formula, symmetry, case, method, volume [Å³/atom], measured
Tl4FrF5, C2/m, -, DFT (r2SCAN), 23.2, -
MgSr2, I4/mmm, -, DFT (r2SCAN), 43.5, -
ZnCa4, I4/mmm, -, r2SCAN+SOC, 35.2, -
Ba2Pt4ZnGa3, P-4m2, -, DFT (r2SCAN), 20.9, -
AuRhTa, I4mm, -2.4% biaxial strain in the (001) plane, PET-OMat-S (machine-learned potential), 16.2, -
GaCd2AgO4, Aem2, -, DFT (PBEsol), 14.8, -
Ba8Sr2Ca, C2/m, -, DFT (r2SCAN), 62.0, -
Hf2GeO2, P2_1/m, -, DFT (r2SCAN), 15.1, -
PdAg5F8, I-4, -, DFT (r2SCAN), 13.3, -
NpCuLi4O6, C2, -, DFT (r2SCAN), 9.7, -
OsNi3Ce2, R-3m, -, DFT (r2SCAN), 15.8, -
PtTi, Cmcm, -, DFT (r2SCAN), 16.1, PtTi (Pm-3m): volume 16.26 Å³/atom (diffraction)